Calculated properties

In experiments on Ga4BaSe7 (Pc), the volume is 26.01 Å³/atom (93 K, diffraction).
Task: estimate the r²SCAN+rVV10 result for monoclinic Ga₄BaSe₇ (space group Pc).
Answer: volume 26.2 Å³/atom